Simulation summary

- YGaSeO6 [P312]: r²SCAN net spin moment 0.00 μB/atom
- zinc blende ZnS: GGA-PBEsol electron effective mass m* 0.17 mₑ; vs lab value: electron mass 0.34 m_e (cubic)
- Ca2ZnN2 [I4/mmm]: GGA-PBE calculated electronic band gap 0.72 eV; vs lab value: optical gap 1.6 eV (roughly, an indirect gap, at 300 K, by diffuse reflectance, on a polycrystal)
- B1 barium sulfide, +0.5% isotropic strain within the (001) plane: PBE+D3 cell volume per atom 33.1 Å^3/atom; vs lab value: unstrained BaS (Fm-3m): volume 32.58 Å³/atom (diffraction)
- double perovskite barium zinc tungstate, temperature: 300, carriers: holes, doping: 19: AMSET in r2SCAN with spin-orbit coupling p-type Seebeck coefficient S (10¹⁹ cm⁻³, 300 K, AMSET) 472 uV/K
- Fe3Co3Si2 [R3m]: r²SCAN calculated density 7.66 g/cm³, ΔE vs. competing phases -18 meV atom⁻¹, cohesive energy (E_coh) 5.07 eV atom⁻¹, density of states at the Fermi energy 0.18 per eV per atom
- cesium nitrate [Pmmn]: r²SCAN E_f -1.07 eV atom⁻¹; vs lab value: CsNO3 (P31): formation enthalpy -506 kJ/mol (298 K)
- strontium monogermanide [Pnma], element: F: r²SCAN average binding energy of interstitial F 5.60 eV atom⁻¹, ΔV/V0 on F insertion 9.9 %, fluorine atoms accommodated per host formula unit 1, energy above competing phases after full F insertion 73 meV atom⁻¹
- Sr3(BO3)2 [R-3c]: DD-r2SCANH with spin-orbit coupling offset of the lowest direct gap above the band gap computed with DD-r²SCANH 0.03 eV
- AgZn2AlO4 [I-42m]: r²SCAN net spin moment 0.00 μB/atom
- lanthanum nickel carbide [Amm2]: r²SCAN E_f -0.34 eV atom⁻¹
- InC [Fm-3m], point defect B_{i}[0], 32-atom simulation cell, In-rich chemical potentials: r²SCAN ΔEf -0.35 eV